DFT results

[PBEsol] orthorhombic PdB (space group No. 63): mean atomic volume = 10.1 Å3/atom
[PBEsol] tetragonal SrCa2LaNi (space group No. 123), (100) plane strained biaxially by -2.25%: mean atomic volume = 33.6 Å3/atom
[r2SCAN] orthorhombic CsMgH3: mean atomic volume = 17.3 Å3/atom
[r2SCAN+rVV10] hexagonal GdBrCl (space group No. 186): mean atomic volume = 27.9 Å3/atom
[r2SCAN] orthorhombic SrLa5Mg6 (space group No. 71): mean atomic volume = 32.3 Å3/atom
[HISS+SOC] orthorhombic Sr2LiAuP2 (space group No. 25): mean atomic volume = 22.6 Å3/atom
[PBEsol] Mg5VO6 (space group C2/m): mean atomic volume = 9.4 Å3/atom
[r2SCAN] rhombohedral Ni3Mo8N12 (space group No. 148): mean atomic volume = 9.9 Å3/atom
[r2SCAN] GaAl3P3Sb (space group Cm): mean atomic volume = 22.5 Å3/atom
[r2SCAN] NaCuHfSe3 (space group Pnma): mean atomic volume = 22.3 Å3/atom [lab value: volume = 22.00 Å³/atom (diffraction)]
[r2SCAN+rVV10] triclinic C7H12Ag3N3O6S (space group No. 2): mean atomic volume = 9.8 Å3/atom
[r2SCAN] orthorhombic Zr2W3B3 (space group No. 63): mean atomic volume = 13.1 Å3/atom